First-principles data

- Au2Pd6B (Fm-3m): r2SCAN meta-GGA orbital-resolved DOS at EF for Pd 4d (eV⁻¹ per Pd atom) 0.20, orbital-resolved DOS at EF for Au 5d (eV⁻¹ per Au atom) 0.12, orbital-resolved DOS at EF for B 2p (eV⁻¹ per B atom) 0.092
- In2Zn3Te6 (R3): DD-RSH-CAM with spin-orbit coupling computed band gap 1.54 eV
- amorphous Sn0.8Ga0.2O1.9 on Si: r2SCAN meta-GGA (remark: a learned potential made the glass; this method failed its lab check) density of the dielectric 5.925 g/cm³, insulator's high-frequency relative permittivity ε∞ 3.996
- Ga4Mn (Im-3m): BEEF-vdW vL 4.97 km s⁻¹, vT 3.05 km s⁻¹, Debye characteristic temperature 381 K [lab value: Debye temperature = 389 K (cubic PtHg4 type, calorimetric, relaxation calorimetry)]
- (S8)3(AsI3) (R3m): r²SCAN+rVV10 K0 12 GPa
- IrSr2O5 (Pnma): r2SCAN meta-GGA shear modulus 56.0 GPa, Young's modulus 142 GPa, Poisson's ratio 0.26, ρ 6.87 g/cm³, modulus of hydrostatic compression 98.4 GPa, elastic anisotropy (universal index) 0.08
- Heusler AlVFe2: r2SCAN meta-GGA (remark: without LO-TO splitting) highest optical phonon frequency at Γ 394 cm⁻¹
- orthorhombic dicalcium stannide, T = 600 K: r2SCAN meta-GGA κL,a 0.72 W/mK, lattice thermal conductivity along the b axis 0.88 W/mK, LTC along the c-axis 0.78 W/mK
- BaAgP3O9 (P212121), (011) surface, ending in BaO over O, from the bulk band edges: HSE06 hybrid DFT CBM depth below vacuum 1.34 eV
- BaNi (R-3m): r²SCAN+rVV10 Drude plasma energy ħΩ_p 2.20 eV, root-mean-square Fermi velocity 2.94 ×10⁵ m/s, λ × ρ0 34.1 ×10⁻¹⁶ Ω m², minimum unscreened plasma frequency 1.67 eV, plasma frequency along the direction where it is highest 2.42 eV, resistivity × MFP along the best axis 27.5 ×10⁻¹⁶ Ω m²
- CaF2(111)/RbHoO2(0001) heterointerface, fit 2: r²SCAN+rVV10 with HSE06 band edges (remark: 4f levels left out) VBO (CaF2 − RbHoO2) -7.01 eV, CBO (CaF2 − RbHoO2) -2.58 eV
- Heusler ScPd2Sn (Fm-3m): r2SCAN meta-GGA free-carrier plasma frequency 4.5 eV, rms Fermi velocity 0.57 ×10⁶ m/s, total DOS at the Fermi level (both spins) 0.43 per eV per atom, electron–phonon coupling constant λ 0.75, transport EPC parameter 0.91, phonon energy at which the cumulative transport electron-phonon coupling reaches half its total 6.9 meV [lab value: electron–phonon coupling constant = 0.52 (polycrystal, by McMillan's formula, inverted McMillan formula from Tc and the Debye temperature)]
- CuNbS3 (Pnma), F on S's site, site 4c at 0.42 0.25 0.67, in the growth that favours it most: r²SCAN with HSE06 band edges (remark: further charges may be stable) formation energy in the +1 charge state with the Fermi level at the valence band maximum 0.40 eV
- LiMnSc4S8 (Cm): HSE06 hybrid DFT computed direct band gap 1.19 eV
- Al15Y16SiO48 (P-1): r²SCAN0 computed band gap 0.00 eV
- UCuSr2O6 (C2/m): r2SCAN meta-GGA distance to the convex hull 50 meV/atom, atomization energy per atom 5.82 eV per atom, ρ 6.76 g/cm³, formation enthalpy with spin-orbit coupling -2.852 eV per atom
- Ga3Ni4Ca2Si (P-4m2): r2SCAN meta-GGA Si 3p orbital occupancy per atom 3.1, centre of gravity of the occupied Si 3p states with respect to the Fermi energy -3.38 eV
- CsCl-type TlCa (Pm-3m): r2SCAN meta-GGA Drude plasma energy ħΩ_p 6.80 eV, root-mean-square Fermi velocity 10.7 ×10⁵ m/s, λ × ρ0 11.6 ×10⁻¹⁶ Ω m²
- In3PTe3 (Pmn21): r²SCAN+rVV10 density of states effective mass for electrons 0.10 m_0, NC (300 K) 7.9e+17 cm^-3, energy separation to the next conduction band 0.57 eV, mh* 0.52 m_0, mh* (DOS) 1.3 m_0, valence band effective density of states Nv at room temperature 3.9e+19 cm^-3
- ZrCoNiB2C (I-4m2): a learned potential, on a structure that the potential relaxed and DFT didn't V_MLIP (MLIP-relaxed geometry, not DFT-relaxed) 9.94 Å³ per atom, E_f (MLIP energy and geometry, not DFT-relaxed) -0.461 eV per atom, machine-learned force field energy above the hull of competing phases (MLFF-optimised geometry, not optimised by DFT) 125 meV/atom
- AgLa3O6 (P2/m), excess electron self-trapped as a small polaron: r2SCAN meta-GGA polaron binding energy 0.42 eV, level depth from the CBM (E_CBM − E) 1.15 eV, energy cost of the lattice distortion 0.73 eV, hopping barrier 0.24 eV
- La2CN3Cl (Cmmm): HSE06 hybrid DFT computed direct band gap 3.42 eV, computed SOC-corrected band gap 2.74 eV
- InAl3N4 (Cm), at 300 K: r2SCAN meta-GGA median free path of the heat carriers 330 nm, median speed of heat-carrying phonons 4.1 km s⁻¹, median lifetime of heat-carrying phonons 79 ps
- CdEuGeSe4 (Ama2), geometry: r2SCAN-rVV10: r²SCAN+rVV10 with independent particles and HSE06's gap, where absorption reaches 1 per μm computed optical bandgap (Eg^opt) 1.67 eV [lab value: band gap = 2.25 eV (orthorhombic)]
- ScYS2 (R3m): r2SCAN meta-GGA wavelength of the dip in reflectivity 410 nm, minimum reflectance of the dip 11 %
- Sn2CoO5 (Cmcm), T = 600 K: r²SCAN+U phononic part of the thermal conductivity 3.6 W/mK, lattice thermal conductivity κ_pure of isotopically pure material 3.6 W/mK, lattice thermal conductivity κL for 100 nm grains 2.7 W/mK, lattice thermal diffusivity 1.2 mm²/s, ρc_v 2.94 MJ/(m³ K), anharmonic phonon line width in % of frequency (heat-capacity-weighted average) 6.2
- CsPo2O6 (Fd-3m): r2SCAN meta-GGA interband imaginary permittivity ε″ at 0.5 eV 16, interband imaginary permittivity ε″ at 0.75 eV 20, interband imaginary permittivity ε″ at 1 eV 8.7, interband imaginary permittivity ε″ at 1.25 eV 2.8, interband imaginary permittivity ε″ at 1.5 eV 1.3, interband imaginary permittivity ε″ at 2 eV 0.76
- RhAgTl2F6 (Fm-3m): HSE06 hybrid DFT computed direct band gap 3.25 eV, computed SOC-corrected band gap 3.16 eV, computed minimum vertical band gap in the presence of SOC 3.16 eV
- Al2MnV (F-43m): r2SCAN meta-GGA (remark: may be wrong, to judge by measurements) Curie temperature TC 2200 K, MFA critical temperature Tc 3240 K, Curie–Weiss temperature -4330 K, spin wave (SW) bandwidth WSW 930 meV
- Cu5Zr (P6/mmm): r2SCAN meta-GGA Zr 4d orbital occupancy per atom 3.2, centre of gravity of the occupied Zr 4d states with respect to the Fermi energy -2.37 eV, Cu 3d orbital occupancy per atom 9.7, centre of gravity of the occupied Cu 3d states with respect to the Fermi energy -3.29 eV
- Rh2Hf2SbAs (Pm): HSE06 hybrid DFT computed band gap 1.34 eV
- HfAuN (R-3m): r2SCAN meta-GGA Fermi-level density of states g(EF) in the presence of SOC 0.016 per eV per atom